Computed values

| formula | space group | system | functional | remark | result | measured |
|---|---|---|---|---|---|---|
| Sr5Zn2Ga | I4/mcm | - | r²SCAN | - | energy above hull (E_hull) 6 meV per atom; cohesive energy 2.07 eV per atom; electronic DOS g(EF) 0.55 per eV per atom; unrenormalised electronic heat capacity coefficient 10.32 mJ/(mol K²); mass per unit volume 3.73 g/cm3 | - |
| Y10In3Bi3 | #189 | - | r²SCAN | - | energy above hull (E_hull) 0.0 meV per atom; cohesive energy 4.19 eV per atom; electronic DOS g(EF) 0.42 per eV per atom; unrenormalised electronic heat capacity coefficient 15.7 mJ/(mol K²); mass per unit volume 6.59 g/cm3; SOC-corrected formation energy -0.724 eV per atom | - |
| Y4SnCBi | #63 | - | r²SCAN | - | energy above hull (E_hull) 42 meV per atom; cohesive energy 5.07 eV per atom; electronic DOS g(EF) 0.58 per eV per atom; unrenormalised electronic heat capacity coefficient 9.59 mJ/(mol K²); mass per unit volume 6.25 g/cm3; SOC-corrected formation energy -0.826 eV per atom | - |
| glassy Si0.56Ca0.32Y0.12Ox | - | - | r²SCAN+rVV10 | a learned potential made the glass | phonon contribution to the entropy at 300 K 2.03 k_B per atom; ZPE 87.2 meV per atom | - |
| Ir2AuIn4 | #166 | - | r²SCAN | - | energy above hull (E_hull) 61 meV per atom; cohesive energy 4.10 eV per atom; electronic DOS g(EF) 0.44 per eV per atom; unrenormalised electronic heat capacity coefficient 7.28 mJ/(mol K²); mass per unit volume 11.51 g/cm3; SOC-corrected formation energy -0.201 eV per atom | - |
| TiNbNi2Si4 | #99 | - | r²SCAN | - | energy above hull (E_hull) 69 meV per atom; cohesive energy 5.47 eV per atom; electronic DOS g(EF) 0.41 per eV per atom; unrenormalised electronic heat capacity coefficient 7.68 mJ/(mol K²); mass per unit volume 5.68 g/cm3 | - |
| CdBeTe2 | #26 | - | r²SCAN+rVV10 | - | Cv (T = 50 K) 38.8 J/(mol K); Cv (T = 100 K) 63.2 J/(mol K); Cv (T = 200 K) 83.2 J/(mol K); Cv (T = 298 K) 91.2 J/(mol K); Cv (T = 600 K) 97.2 J/(mol K); Cv (T = 1000 K) 98.8 J/(mol K) | - |
| MgCoO2 | #11 | - | r²SCAN+U | - | lattice vibrational entropy at 50 K 1.6 J/(mol K); lattice vibrational entropy at 100 K 10.4 J/(mol K); lattice vibrational entropy at 200 K 40.0 J/(mol K); lattice vibrational entropy at 298 K 68.0 J/(mol K); lattice vibrational entropy at 600 K 128.8 J/(mol K); lattice vibrational entropy at 1000 K 178.0 J/(mol K) | - |
| Mg8RuGa2 | #12 | - | r²SCAN | - | energy above hull (E_hull) 58 meV per atom; cohesive energy 2.41 eV per atom; electronic DOS g(EF) 0.39 per eV per atom; unrenormalised electronic heat capacity coefficient 10.1 mJ/(mol K²); mass per unit volume 3.38 g/cm3 | - |
| ScTaP2 | #160 | - | r²SCAN | - | energy above hull (E_hull) 84 meV per atom; cohesive energy 5.97 eV per atom; electronic DOS g(EF) 0.03 per eV per atom; unrenormalised electronic heat capacity coefficient 0.28 mJ/(mol K²); mass per unit volume 6.98 g/cm3; SOC-corrected formation energy -1.271 eV per atom | - |
| glassy germanium-antimony-selenium (17 at.% Ge, 50 at.% Sb and 33 at.% Se) | - | - | r²SCAN+rVV10 | a learned potential made the glass | phonon contribution to the entropy at 300 K 5.30 k_B per atom; ZPE 22.4 meV per atom | - |
| glassy Si29.7Ca14O22.6N33.8 | - | - | r²SCAN+rVV10 | a learned potential made the glass | phonon contribution to the entropy at 300 K 1.70 k_B per atom; ZPE 95.5 meV per atom | - |
| NiPd4Zn5 | #123 | - | r²SCAN | - | energy above hull (E_hull) 17 meV per atom; cohesive energy 3.35 eV per atom; electronic DOS g(EF) 0.33 per eV per atom; unrenormalised electronic heat capacity coefficient 7.7 mJ/(mol K²); mass per unit volume 10.01 g/cm3 | - |
| Cu3AsO4 | #215 | - | r²SCAN | - | energy above hull (E_hull) 161 meV per atom; cohesive energy 3.96 eV per atom; electronic DOS g(EF) 0.27 per eV per atom; unrenormalised electronic heat capacity coefficient 5.12 mJ/(mol K²); mass per unit volume 5.71 g/cm3 | - |
| MnCu4Zn15 | #123 | - | r²SCAN | - | energy above hull (E_hull) 33 meV per atom; cohesive energy 2.10 eV per atom; electronic DOS g(EF) 0.23 per eV per atom; unrenormalised electronic heat capacity coefficient 11.0 mJ/(mol K²); mass per unit volume 8.08 g/cm3 | - |
| Sc3Ni20B6 | Fm-3m | - | r²SCAN | - | Cv (T = 50 K) 81 J/(mol K); Cv (T = 100 K) 296 J/(mol K); Cv (T = 200 K) 528 J/(mol K); Cv (T = 298 K) 618 J/(mol K); Cv (T = 600 K) 693 J/(mol K); Cv (T = 1000 K) 713 J/(mol K) | - |
| thiospinel CuIr2S4 | #227 | - | r²SCAN | - | lattice vibrational entropy at 50 K 16.8 J/(mol K); lattice vibrational entropy at 100 K 56.0 J/(mol K); lattice vibrational entropy at 200 K 132.3 J/(mol K); lattice vibrational entropy at 298 K 191.1 J/(mol K); lattice vibrational entropy at 600 K 305.2 J/(mol K); lattice vibrational entropy at 1000 K 392.7 J/(mol K) | - |
| CaY4Ag5 | #123 | - | r²SCAN | - | energy above hull (E_hull) 6 meV per atom; cohesive energy 3.61 eV per atom; electronic DOS g(EF) 0.60 per eV per atom; unrenormalised electronic heat capacity coefficient 14.1 mJ/(mol K²); mass per unit volume 6.44 g/cm3 | - |
| PdAg3Au3In5 | #156 | - | PBEsol+DMFT | - | electronic heat capacity coefficient 11.59 mJ/(mol K²) | - |
| Cu4O3 | #141 | - | harmonic phonons (r²SCAN, with PBEsol+U's Born charges) | - | vibrational entropy S_vib at 298 K (r2SCAN) 172.2 J/(mol K); Cv (r2SCAN, harmonic, T = 298 K) 139.3 J/(mol K); highest q = 0 phonon frequency from the analytic part of the r2SCAN dynamical matrix 668 cm-1; largest-magnitude imaginary frequency in the r2SCAN phonon spectrum (shown as negative, 0 if none) 0 cm-1; min ω_opt(Γ) (r2SCAN, < 0 if imaginary) 58 cm-1; r2SCAN phonon frequency averaged over all modes 311 cm-1 | Cu4O3 (I41/amd): highest zone-centre phonon = 651 cm⁻¹ (film, micro-Raman) |
| Hf2CrMn3 | #166 | - | PBEsol+DMFT | - | electronic heat capacity coefficient 34.434 mJ/(mol K²) | - |
| Sc3Ni2Si4 | #62 | - | r²SCAN | - | energy above hull (E_hull) 0.0 meV per atom; cohesive energy 5.31 eV per atom; electronic DOS g(EF) 0.37 per eV per atom; unrenormalised electronic heat capacity coefficient 7.92 mJ/(mol K²); mass per unit volume 4.40 g/cm3 | - |
| NaCrF6 | #62 | - | r²SCAN+U | - | lattice vibrational entropy at 50 K 26.4 J/(mol K); lattice vibrational entropy at 100 K 70.4 J/(mol K); lattice vibrational entropy at 200 K 147.2 J/(mol K); lattice vibrational entropy at 298 K 207.2 J/(mol K); lattice vibrational entropy at 600 K 330.4 J/(mol K); lattice vibrational entropy at 1000 K 428.0 J/(mol K) | - |
| AgSn4Te5 | I4/mmm | - | r²SCAN+rVV10 | - | energy above hull (E_hull) 31 meV per atom; cohesive energy 3.18 eV per atom; electronic DOS g(EF) 0.42 per eV per atom; unrenormalised electronic heat capacity coefficient 9.9 mJ/(mol K²); mass per unit volume 6.77 g/cm3; SOC-corrected formation energy -0.212 eV per atom | - |
| BiNiO3 | #160 | constrained to the BiFeO3 lattice | PBEsol+DMFT | - | electronic heat capacity coefficient 11.445 mJ/(mol K²) | - |
| Pd5Al alloyed with Ag at 6 of 20 Pd positions | - | - | r²SCAN | - | volume change vs. the unreacted elements -3.15 %; energy of formation ΔEf -0.434 eV/atom; formation energy relative to competing phases 0.012 eV/atom | - |
| MgCdTe2 | #8 | - | r²SCAN+rVV10 | - | lattice vibrational entropy at 50 K 36.0 J/(mol K); lattice vibrational entropy at 100 K 76.8 J/(mol K); lattice vibrational entropy at 200 K 134.4 J/(mol K); lattice vibrational entropy at 298 K 171.6 J/(mol K); lattice vibrational entropy at 600 K 240.0 J/(mol K); lattice vibrational entropy at 1000 K 290.4 J/(mol K) | - |
| SrAuBi3 | #31 | - | r²SCAN+rVV10 | - | energy above hull (E_hull) 120 meV per atom; cohesive energy 3.06 eV per atom; electronic DOS g(EF) 0.32 per eV per atom; unrenormalised electronic heat capacity coefficient 3.80 mJ/(mol K²); mass per unit volume 9.67 g/cm3; SOC-corrected formation energy -0.366 eV per atom | - |
| La3HfSb5 | P63/mcm | - | r²SCAN+rVV10 | - | Cv (T = 50 K) 110.7 J/(mol K); Cv (T = 100 K) 182.7 J/(mol K); Cv (T = 200 K) 212.4 J/(mol K); Cv (T = 298 K) 218.7 J/(mol K); Cv (T = 600 K) 223.2 J/(mol K); Cv (T = 1000 K) 224.1 J/(mol K) | - |
| SrRh2Sn2 (101) | #139 | 4.1 Å thick film | PBEsol+DMFT | - | electronic heat capacity coefficient 12.650 mJ/(mol K²) | - |
| CaY2Au4Zn | R-3m | - | r²SCAN | - | energy above hull (E_hull) 88 meV per atom; cohesive energy 3.94 eV per atom; electronic DOS g(EF) 0.48 per eV per atom; unrenormalised electronic heat capacity coefficient 9.12 mJ/(mol K²); mass per unit volume 10.44 g/cm3; SOC-corrected formation energy -0.766 eV per atom | - |
| CaMgRu2Ge2 | P4mm | - | r²SCAN | - | energy above hull (E_hull) 16 meV per atom; cohesive energy 4.51 eV per atom; electronic DOS g(EF) 0.40 per eV per atom; unrenormalised electronic heat capacity coefficient 5.58 mJ/(mol K²); mass per unit volume 6.02 g/cm3 | - |